Within DFT-PBEsol, hexagonal titanium nitride (space group No. 194) is found to have an enthalpy of formation of -1.86 eV/atom. As measured, TiN (rock-salt (B1), Fm-3m) has a formation enthalpy of -338 kJ/mol (293 K).
chalcopyrite BeCN₂ was studied in DFT (r2SCAN), where its enthalpy of formation equals -0.47 eV/atom.
hexagonal Be₃Ni₂Zr (space group No. 191) was studied in DFT (r2SCAN), where its enthalpy of formation equals -0.45 eV/atom.
hexagonal Al₃RuSc₂ (space group No. 194) was studied in DFT (r2SCAN), where its enthalpy of formation equals -0.70 eV/atom.
Within DFT (r2SCAN), enstatite (magnesium metasilicate) is found to have an enthalpy of formation of -3.07 eV/atom. In experiments on MgSiO3 (Pbca), the formation enthalpy is -1545.6 kJ/mol, or -3.2037 eV/atom (enstatite (orthorhombic), 298.15 K).
tetragonal InHgPt (space group No. 131) was studied in DFT (r2SCAN) (remark: doubtful: it includes the strain energy of another functional's geometry), where its enthalpy of formation equals -0.28 eV/atom.
Within DFT (r2SCAN), ZnSe (space group Fm-3m) is found to have an enthalpy of formation of -0.53 eV/atom. As measured, ZnSe (F-43m) has a formation enthalpy of -163 kJ/mol.
Within DFT (r2SCAN), tetragonal UBa₂O₂I₂F₄ (space group No. 139) is found to have an enthalpy of formation of -3.30 eV/atom.
Within r2SCAN+rVV10, KH3TeO4 (space group Pna21) is found to have an enthalpy of formation of -1.27 eV/atom.
Within r2SCAN+rVV10, tetragonal VKOBr₂ (space group No. 123) is found to have an enthalpy of formation of -1.80 eV/atom.
Within PBE+D3(BJ), orthorhombic B₃P₂N (space group No. 44) is found to have an enthalpy of formation of -0.52 eV/atom.
orthorhombic As₂Cl₃F₃ (space group No. 31) was studied in r2SCAN+rVV10, where its enthalpy of formation equals -1.58 eV/atom.
orthorhombic Os₂NbB₆ (space group No. 63) was studied in DFT (r2SCAN), where its enthalpy of formation equals -0.36 eV/atom.
Within hybrid DFT (HSE06), orthorhombic lithium metatitanate (space group No. 44) is found to have an enthalpy of formation of -2.73 eV/atom. Experiment gives Li2TiO3 (C2/c) a formation enthalpy of -1671 kJ/mol (298.15 K, National Bureau of Standards selected value).
monoclinic rubidium hexaiodopalladate (space group No. 12) was studied in r2SCAN+rVV10, where its enthalpy of formation equals -0.76 eV/atom.
Li10Hg2S7 (space group Fmm2) was studied in DFT (LDA), where its enthalpy of formation equals -1.14 eV/atom.